Computed values

Formula, Space group, Case, Functional, Result, measured
CHfN2Zr2, I4mm, -, MACE-MPA-0 (machine-learned potential), shear modulus (Hill average) 165.0 GPa; Young's modulus (Hill average) 408.8 GPa; elastic constant C11 472.1 GPa; elastic constant C12 169.0 GPa; elastic constant C13 134.2 GPa; elastic constant C33 533.4 GPa, -
rocksalt niobium(IV) carbide, Fm-3m, -, PET-MAD-S 1.6 (machine-learned potential), shear modulus (Hill average) 104.5 GPa; Young's modulus (Hill average) 269.5 GPa; elastic constant C11 495.4 GPa; elastic constant C12 71.99 GPa; elastic constant C44 62.39 GPa; Poisson's ratio (Hill average) 0.289, "shear modulus 198 GPa (room-temperature experiment of Brown et al. 1966), Young's modulus 488 GPa (room-temperature experiment of Brown et al. 1966), C11 620 GPa (rock salt, single crystal), C12 200 GPa (rock salt, single crystal), C44 150 GPa (rock salt, single crystal), Poisson's ratio 0.21 (fcc)"
Al2Ru, I4/mmm, -, PET-OMAD-S (machine-learned potential), shear modulus (Hill average) 108.9 GPa; Young's modulus (Hill average) 268.3 GPa; highest zone-centre vibration of the computed cell 430.2 cm⁻¹; Poisson's ratio (Hill average) 0.232; longitudinal speed of sound in a polycrystal 7.046 km/s; transverse speed of sound in a polycrystal 4.164 km/s, -
Ga4InP5, Cm, -, PET-MAD-S 1.6 (machine-learned potential), shear modulus (Hill average) 45.26 GPa; Young's modulus (Hill average) 113.0 GPa; Poisson's ratio (Hill average) 0.249; Vickers hardness (empirical estimate) 6.835 GPa; longitudinal speed of sound in a polycrystal 5.617 km/s; transverse speed of sound in a polycrystal 3.248 km/s, -
rock-salt NaCl, Fm-3m, -, PET-OMAD-S (machine-learned potential), shear modulus (Hill average) 15.34 GPa; Young's modulus (Hill average) 38.25 GPa; elastic constant C11 53.77 GPa; elastic constant C12 10.94 GPa; elastic constant C44 12.23 GPa; Poisson's ratio (Hill average) 0.247, "shear modulus 14.7 GPa, Young's modulus 39.96 GPa, C11 49.1 GPa (cubic, single crystal, 298 K, adiabatic), C12 13 GPa (B1 rocksalt, 300 K, earlier experiment), C44 12.6 GPa (rocksalt, single crystal, adiabatic), Poisson's ratio 0.252 (rock salt, 297 K, Hill average from single-crystal constants, resonance)"
CsNaCl2, P4/mmm, -, GGA-PBEsol, shear modulus (Hill average) 8.20 GPa; Young's modulus (Hill average) 21.28 GPa; highest zone-centre vibration of the computed cell 174.9 cm⁻¹; Poisson's ratio (Hill average) 0.298; longitudinal speed of sound in a polycrystal 3.221 km/s; transverse speed of sound in a polycrystal 1.727 km/s, -
rocksalt strontium monotelluride, -, -, PET-OMAD-S (machine-learned potential), shear modulus (Hill average) 20.38 GPa; Young's modulus (Hill average) 50.55 GPa; elastic constant C11 80.71 GPa; elastic constant C12 8.36 GPa; elastic constant C44 13.60 GPa; highest zone-centre vibration of the computed cell 126.3 cm⁻¹, -
N4Nb2TiZr, P4mm, -, SevenNet-l3i5 (machine-learned potential), shear modulus (Hill average) 97.37 GPa; Young's modulus (Hill average) 256.5 GPa; elastic constant C11 408.0 GPa; elastic constant C12 259.4 GPa; elastic constant C13 150.1 GPa; elastic constant C33 269.1 GPa, -
N2NbTa, Pmm2, -, PET-MAD-S 1.6 (machine-learned potential), shear modulus (Hill average) 215.3 GPa; Young's modulus (Hill average) 513.0 GPa, -
zincblende gallium mononitride, F-43m, -, GGA-PBEsol, shear modulus (Hill average) 105.2 GPa; Young's modulus (Hill average) 265.8 GPa; elastic constant C11 269.8 GPa; elastic constant C12 146.8 GPa; elastic constant C44 150.6 GPa, "C11 285 GPa (4.7 K, picosecond acoustics); GaN (F-43m): Young's modulus 293 GPa (film, Berkovich nanoindentation), C12 149 GPa (film, 515 nm, 295 K, surface Brillouin scattering), C44 157.7 GPa (film, 515 nm, 295 K, surface Brillouin scattering); GaN (P63mc): shear modulus 118 GPa"
rocksalt lead monotelluride, -, at 2 gigapascals, GGA-PBEsol, shear modulus (Hill average) 29.90 GPa; Young's modulus (Hill average) 75.71 GPa; elastic constant C11 151.2 GPa; elastic constant C12 5.34 GPa; elastic constant C44 14.81 GPa, "PbTe (Fm-3m) at ambient pressure: shear modulus 21.1 GPa (300 K, ultrasonic pulse-echo), C11 107.95 GPa (single crystal, 303.2 K), C44 13.4 GPa (at 303 K); PbTe (altaite, Fm-3m) at ambient pressure: C12 7.64 GPa (298 K); PbTe (rock salt, Fm-3m) at ambient pressure: Young's modulus 54.1 GPa (ultrasonic sound velocity)"
P3SbSc4, Pm-3m, -, GGA-PBEsol, shear modulus (Hill average) 57.51 GPa; Young's modulus (Hill average) 143.2 GPa; highest zone-centre vibration of the computed cell 333.6 cm⁻¹; energy of mixing from ScSb and ScP in the Fm-3m structure 106.8 meV/atom; Poisson's ratio (Hill average) 0.245; longitudinal speed of sound in a polycrystal 6.404 km/s, -
BGaInP3, P3m1, -, GGA-PBEsol, shear modulus (Hill average) 46.98 GPa; Young's modulus (Hill average) 119.5 GPa; elastic constant C11 137.7 GPa; elastic constant C12 55.61 GPa; elastic constant C13 48.71 GPa, -
Cd2MgSSe2, P-3m1, -, PET-OMat-S (machine-learned potential), shear modulus (Hill average) 33.68 GPa; Young's modulus (Hill average) 86.33 GPa; elastic constant C11 112.3 GPa; elastic constant C12 42.65 GPa; elastic constant C13 43.58 GPa; elastic constant C33 109.0 GPa, -
rocksalt strontium monoselenide, -, -, GGA-PBEsol, shear modulus (Hill average) 29.21 GPa; Young's modulus (Hill average) 72.18 GPa; elastic constant C11 106.9 GPa; elastic constant C12 14.70 GPa; elastic constant C44 21.34 GPa; Poisson's ratio (Hill average) 0.235, -
Al2InN4Sc, R3m, -, PET-OMat-S (machine-learned potential), shear modulus (Hill average) 126.4 GPa; Young's modulus (Hill average) 315.3 GPa; elastic constant C11 405.0 GPa; elastic constant C12 135.8 GPa; elastic constant C13 79.41 GPa; elastic constant C33 474.3 GPa, -